At the r2SCAN+rVV10 level, C10H6Cl4CuI2N2 (C2/m) shows an average volume per atom of 15.6 A^3/atom. At the HSE06+D3(BJ) level, 2H-TaS2 (P63/mmc) (-1.2% uniaxial strain along [1-100]) shows an average volume per atom of 17.8 A^3/atom. Measurements on unstrained TaS2 (P63/mmc) find a volume of 19.18 Å³/atom (diffraction). At the r2SCAN+rVV10 level, NaTl2PaSe4 (P2/m) shows an average volume per atom of 28.8 A^3/atom. At the SevenNet-l3i5 (machine-learned potential) level, ZnCdS2 (P4/nmm) (2:2 superlattice) shows an average volume per atom of 18.9 A^3/atom. At the r2SCAN level, Fr2LuAgI5Br (I4mm) shows an average volume per atom of 42.3 A^3/atom. According to r2SCAN, BeZnSe2 (P3m1) (ε_[0001] = -1.5%, uniaxial) has an average volume per atom of 19.8 A^3/atom. At the GFN1-xTB (tight binding) level, SnGe (P-6m2) (ε_[0001] = -1.5%, uniaxial) shows an average volume per atom of 28.2 A^3/atom. At the r2SCAN+rVV10 level, Cs3Ag2PuCl8 (C2/m) shows an average volume per atom of 33.6 A^3/atom.